KSrCeSbO6 (F-43m) by r²SCAN+rVV10 -> ρ_calc 5.51 g/cm³, decomposition energy (negative if stable) 25 meV atom⁻¹, atomisation energy per atom 5.40 eV/atom
TiAs₂S₂ (R3̄m) by linear response in PBEsol -> electron-phonon coupling constant 0.27
In₂S₃ (diindium trisulfide) (Cc) by DFT (PBEsol) (remark: doubtful) -> ρ_calc 4.261 g/cm³; vs experiment: In2S3 (I41/amd): density 4.63 g/cm³
InCl (indium monochloride) (Cmcm), (010) surface by r²SCAN+rVV10 -> E_vac − E_VBM 4.28 eV
SrAuTeF (P4/nmm) by r²SCAN+rVV10 -> calculated Kane parameter Ep for the transition across the lowest direct bandgap 2.21 eV
ordered K₀.₇₅Li₁.₂₅S (P4̄3m) by DFT (PBEsol) -> ε∞ (isotropic average) 3.728, n∞ (orientational average) 1.931, extraordinary minus ordinary refractive index 0.000
Mn2NiAl (P4mm) by r²SCAN+rVV10 -> ρ_calc 6.28 g/cm³, decomposition energy (negative if stable) 21 meV atom⁻¹, atomisation energy per atom 4.21 eV/atom, density of states at the Fermi level 0.50 per eV per atom
Zr8Au4C3 (R-3m) by DFT (r2SCAN) -> mean atomic volume 18.3 Å^3/atom
Ga₃N₂P (P3m1) by PET-OMAD-S (machine-learned potential) -> formation energy -0.32 eV/atom
Mg₂Si (dimagnesium silicide) (Fm3̄m) by DFT (PBEsol) -> mean atomic volume 21.1 Å^3/atom; vs experiment: volume 21.34 Å³/atom (diffraction)
YRu4Sn6 (I-42m) by DFT (r2SCAN) -> formation energy -0.33 eV/atom
TlCuZrS₃ (Cmcm) by a calculation of effective masses (r²SCAN on HSE06's structure, without spin-orbit coupling) -> mh* along the lightest direction 0.34 mₑ, splitting between the top two valence bands at the VBM 0.32 eV, smallest vertical gap to the next band up among states near the conduction band edge 0.05 eV, minimum splitting between the top two valence bands near the VBM 0.20 eV, abs(Ec↑ − Ec↓) 0.00 eV, magnitude of the exchange splitting of the valence band edge 0.00 eV
2H-tungsten(IV) sulfide by rev-vdW-DF2 -> shear modulus (VRH average) 43.58 GPa, E_VRH 105.2 GPa, C11 244.0 GPa, C12 53.73 GPa, C13 10.82 GPa; vs experiment: WS2 (P63/mmc): Young's modulus 302.4 GPa (monolayer)
RaAcGaO₄ (I4mm) by G₀W₀@r²SCAN -> smallest direct quasiparticle gap from G0W0 on top of r2SCAN 4.96 eV, Eg,dir − Eg (G0W0 on r2SCAN) 0.14 eV
ScNb₃B₈ (P6/mmm) by DFT (r2SCAN) -> formation energy -0.86 eV/atom
Li3Co2Ga4 (P-3m1) by DFT (r2SCAN) -> ρ_calc 6.09 g/cm³, decomposition energy (negative if stable) 69 meV atom⁻¹, atomisation energy per atom 3.06 eV/atom, density of states at the Fermi level 0.42 per eV per atom
Mn₃InCr₂O₉ (P6₃cm) by DFT (r2SCAN) -> mean atomic volume 10.5 Å^3/atom
MgCdSc4O8 (F-43m) by DFT (PBEsol) -> εs 15.7
Li2AlSi (F-43m) by DFT (r2SCAN) -> formation energy -0.05 eV/atom
KLiS (P4/nmm) by DFT (PBEsol) -> ρ_calc 2.057 g/cm³, average nearest-neighbor distance ⟨dNN⟩ 2.727 angstrom, lattice constant a 4.271 angstrom, c 6.912 angstrom, S-site bond length averaged over the 4 nearest neighbours 2.502 angstrom; vs experiment: a = 4.318, c = 6.962 Å (anti-PbFCl)
B₂AsS (P3̄m1) by r²SCAN+rVV10 -> mean atomic volume 13.9 Å^3/atom
Co₃Ni₂Be₅ (P4/mmm) by DFT (r2SCAN) -> ρ_calc 6.59 g/cm³, decomposition energy (negative if stable) 5 meV atom⁻¹, atomisation energy per atom 4.56 eV/atom, density of states at the Fermi level 0.47 per eV per atom
fcc aluminium, -1% uniaxial strain along [110] by revPBE -> mean atomic volume 16.3 Å^3/atom; vs experiment: unstrained Al (Fm-3m): volume 16.60 Å³/atom (diffraction)
marcasite ferrous disulfide by DFT (LDA) -> calculated band-gap energy 0.85 eV
HfTaCN (P3m1) by DFT (r2SCAN) -> mean atomic volume 11.4 Å^3/atom
LiSrPo₃ (Cmcm) by DFT (PBEsol) -> magnetic moment per atom 0.00 μB/atom
KSnBi (P6₃mc) by r²SCAN+rVV10 -> ρ_calc 5.37 g/cm³, decomposition energy (negative if stable) -6 meV atom⁻¹, atomisation energy per atom 2.64 eV/atom, density of states at the Fermi level 0.00 per eV per atom
Li₄Pt₂PbSi (P4̄m2) by DFT (r2SCAN) -> ρ_calc 9.25 g/cm³, atomisation energy per atom 3.77 eV/atom, density of states at the Fermi level 0.33 per eV per atom
Li₂AuSn (F4̄3m), at 16 GPa by DFT (PBEsol) -> lattice constant a 6.099 angstrom, ρ_calc 9.650 g/cm³, average nearest-neighbor distance ⟨dNN⟩ 2.641 angstrom, shortest Sn nearest-neighbour distance 2.641 angstrom, longest Sn bond length in the first coordination shell 2.641 angstrom, volumetric change -14.94 %; vs experiment: Li2AuSn (F-43m) at ambient pressure: a = 6.438 Å (diffraction)
chalcopyrite copper indium selenide (I4̄2d) by HSE06+D3 -> formation energy -0.54 eV/atom; vs experiment: formation enthalpy -200 kJ/mol
TlAu4I5 (Cmm2) by hybrid DFT (HSE06) -> calculated Eg (direct) 2.08 eV
KBa₂GdTe₄ (I4̄m2) by r²SCAN+rVV10 -> ρ_calc 5.23 g/cm³, atomisation energy per atom 4.22 eV/atom